Volume: calculated and measured

C6H9N3S3 (P63/m)
- calculated, r2SCAN+rVV10: 10.48 Å³/atom
- expt.: 11.34 Å³/atom (293 K, diffraction)

CaIr2B2 (Fddd)
- calculated, MACE-MPA-0 (machine-learned potential): 15.07 Å³/atom
- calculated, PBE: 14.86 Å³/atom
- calculated, r2SCAN+rVV10: 14.54 Å³/atom
- calculated, HSE06: 14.54 Å³/atom
- calculated, PBEsol: 14.47 Å³/atom
- calculated, r2SCAN+SOC: 14.62 Å³/atom
- calculated, r2SCAN: 14.65 Å³/atom
- calculated, SevenNet-0 (machine-learned potential): 14.91 Å³/atom
- expt.: 14.59 Å³/atom (diffraction)

C6H4Cl2O2 (P21/c)
- calculated, r2SCAN+rVV10: 11.61 Å³/atom
- expt.: 12.20 Å³/atom (294 K, diffraction)
- expt.: 12.42 Å³/atom (296 K, diffraction)

CH7N7O4 (Pc)
- calculated, r2SCAN+D3(BJ): 8.932 Å³/atom
- calculated, r2SCAN+D4: 8.978 Å³/atom
- calculated, r2SCAN+rVV10: 8.78 Å³/atom
- calculated, LDA: 8.329 Å³/atom
- calculated, SCAN+rVV10: 8.594 Å³/atom
- calculated, rVV10: 9.049 Å³/atom
- calculated, HSE06+D3(BJ): 9.341 Å³/atom
- calculated, r2SCAN+D3(BJ)-ATM: 9.005 Å³/atom
- expt.: 9.59 Å³/atom (293 K, diffraction)

PdC8O2N2H10I2 (P-1)
- calculated, r2SCAN+rVV10: 12.71 Å³/atom
- expt.: 13.64 Å³/atom (293 K, diffraction)

Li2SnTeO6 (Pnn2)
- calculated, r2SCAN: 10.93 Å³/atom
- calculated, PBE: 11.41 Å³/atom
- calculated, HSE06: 10.9 Å³/atom
- calculated, HSE06+D3: 10.53 Å³/atom
- calculated, r2SCAN+rVV10: 10.8 Å³/atom
- calculated, HSEsol: 10.66 Å³/atom
- expt.: 10.89 Å³/atom (diffraction)

Co2(SeO3)F2 (Pnma)
- calculated, r2SCAN+U: 12.17 Å³/atom
- expt.: 12.16 Å³/atom (293 K, diffraction)

Rb3TiF7 (P4/mbm)
- calculated, SevenNet-l3i5 (machine-learned potential): 18.88 Å³/atom
- calculated, PBEsol: 17.37 Å³/atom
- calculated, r2SCAN: 17.63 Å³/atom
- calculated, PET-MAD-S 1.6 (machine-learned potential): 17.54 Å³/atom
- calculated, PBE: 18.91 Å³/atom
- calculated, PET-OMAD-S (machine-learned potential): 17.64 Å³/atom
- expt.: 18.28 Å³/atom (diffraction)

Sr2Ga2F10·H2O (Cmce)
- calculated, r2SCAN: 11.99 Å³/atom
- expt.: 12.03 Å³/atom (295 K, diffraction)

CePtSi2 (Cmcm)
- calculated, PBE: 18.9 Å³/atom
- calculated, r2SCAN: 19.04 Å³/atom
- calculated, MACE-MPA-0 (machine-learned potential): 18.98 Å³/atom
- calculated, CHGNet 0.3.0 (machine-learned potential): 18.71 Å³/atom
- expt.: 18.99 Å³/atom (diffraction)

TlF3 (Pnma)
- calculated, r2SCAN: 12.52 Å³/atom
- calculated, PET-MAD-S 1.6 (machine-learned potential): 12.47 Å³/atom
- calculated, HSE06: 12.87 Å³/atom
- calculated, r2SCAN+rVV10: 12.21 Å³/atom
- calculated, PBEsol: 12.58 Å³/atom
- expt.: 12.25 Å³/atom (diffraction)

Li4La3Ge4 (Immm)
- calculated, PBE: 21.58 Å³/atom
- calculated, r2SCAN: 21.52 Å³/atom
- calculated, r2SCAN+rVV10: 21.28 Å³/atom
- expt.: 21.33 Å³/atom (200 K, diffraction)

alpha-Li2O
- calculated, vdW-DF-cx: 8.25 Å³/atom
- calculated, PBEsol: 8.035 Å³/atom
- calculated, r2SCAN: 7.97 Å³/atom
- calculated, PBE+D4: 8.086 Å³/atom
- calculated, SevenNet-l3i5+D3(BJ) (machine-learned potential): 7.843 Å³/atom
- calculated, PET-MAD-S 1.6+D3(BJ) (machine-learned potential): 7.734 Å³/atom
- calculated, BEEF-vdW: 8.255 Å³/atom
- calculated, LDA: 7.602 Å³/atom
- expt.: 8.22 Å³/atom (diffraction)
- expt.: 8.19 Å³/atom (diffraction)

Rb2KRhF6 (Fm-3m)
- calculated, LDA: 16.23 Å³/atom
- calculated, rev-vdW-DF2: 17.77 Å³/atom
- calculated, SevenNet-l3i5+D3(BJ) (machine-learned potential): 18.1 Å³/atom
- calculated, PBEsol: 17.49 Å³/atom
- calculated, HSE06: 18.05 Å³/atom
- calculated, PBE: 18.63 Å³/atom
- calculated, r2SCAN: 17.64 Å³/atom
- calculated, r2SCAN+D3(BJ): 17.38 Å³/atom
- expt.: 17.48 Å³/atom (diffraction)

La5Al4Br4 (I4/mcm)
- calculated, r2SCAN+rVV10: 26.57 Å³/atom
- expt.: 26.61 Å³/atom (diffraction)